Simulation summary

| crystal | symmetry | case | functional | remark | result | measured |
|---|---|---|---|---|---|---|
| Sc$_{5}$MgAu$_{6}$ | Immm | - | r²SCAN | - | energy above hull (E$_{hull}$) 7 meV per atom; cohesive energy 4.36 eV/atom; total density of states (TDOS) at E$_{F}$ 0.54 per eV per atom; γ$_{bare}$ 15.2 mJ/(mol K²); volumetric mass density 10.35 g cm⁻³; formation enthalpy with spin-orbit coupling -0.857 eV/atom | - |
| MoSi2-type Ti$_{2}$Pd (101) surface | - | t$_{film}$ = 5.9 Å | PBEsol+DMFT | - | electronic heat capacity coefficient 13.005 mJ/(mol K²) | - |
| Cu$_{6}$Sn$_{5}$ with Ni substituted for 5 of the 12 Cu atoms and Zn for 5 of the 10 Sn atoms | - | - | r²SCAN | it fails the test of stability | volume change relative to the constituent elements -1.22 %; energy of formation ΔE$_{f}$ -0.0715 eV/atom; energy with respect to the most stable combination of other phases 0.1016 eV/atom | - |
| LaAg8In4 | I4/mcm | element: La | a learned potential, harmonic, at constant volume, without any electrons' part, on a structure that the potential relaxed and DFT didn't | - | harmonic heat capacity at 298 K by a learned potential 316 J/(mol K) | - |
| CaMgSe$_{2}$ | R$\bar{3}$m | - | GGA-PBEsol | - | C$_{p}$ at 300 K 96.72 J/(mol K); entropy at 298.15 K 135.96 J/(mol K); orientationally averaged refractive index in the long-wavelength limit 2.498; birefringence (n$_{e}$ − n$_{o}$) 0.011 | - |
| Mg2PtSi | P63/mmc | - | r²SCAN | - | energy above hull (E$_{hull}$) 0.0 meV per atom; cohesive energy 4.11 eV/atom; total density of states (TDOS) at E$_{F}$ 0.20 per eV per atom; γ$_{bare}$ 1.92 mJ/(mol K²); volumetric mass density 6.69 g cm⁻³; formation enthalpy with spin-orbit coupling -0.657 eV/atom | - |
| LaCoGe$_{3}$ | I4mm | - | PBEsol+DMFT | - | electronic heat capacity coefficient 5.135 mJ/(mol K²) | Sommerfeld coefficient = 4.4 mJ/(mol K²) |
| Na$_{3}$LiBe$_{2}$F$_{8}$ | C2/c | element: Na | a learned potential, harmonic, at constant volume, on a structure that the potential relaxed and DFT didn't | - | harmonic heat capacity at 298 K by a learned potential 273 J/(mol K) | - |
| Li$_{6}$MoN$_{4}$ | P4$_{2}$/nmc | - | r²SCAN | - | phonon entropy S$_{ph}$(50 K) 3 J/(mol K); phonon entropy S$_{ph}$(100 K) 19 J/(mol K); phonon entropy S$_{ph}$(200 K) 78 J/(mol K); phonon entropy S$_{ph}$(298 K) 143 J/(mol K); phonon entropy S$_{ph}$(600 K) 298 J/(mol K); phonon entropy S$_{ph}$(1000 K) 429 J/(mol K) | - |
| Ca$_{2}$Mg$_{3}$Pt$_{2}$ | C2/m | - | r²SCAN | - | energy above hull (E$_{hull}$) 26 meV per atom; cohesive energy 3.69 eV/atom; total density of states (TDOS) at E$_{F}$ 0.47 per eV per atom; γ$_{bare}$ 7.70 mJ/(mol K²); volumetric mass density 5.79 g cm⁻³; formation enthalpy with spin-orbit coupling -0.712 eV/atom | - |
| CoReS$_{4}$ | Cmmm | - | PBEsol+DMFT | - | electronic heat capacity coefficient 14.712 mJ/(mol K²) | - |
| TiCuAl$_{2}$ | P4/mmm | - | PBEsol+DMFT | - | electronic heat capacity coefficient 6.728 mJ/(mol K²) | - |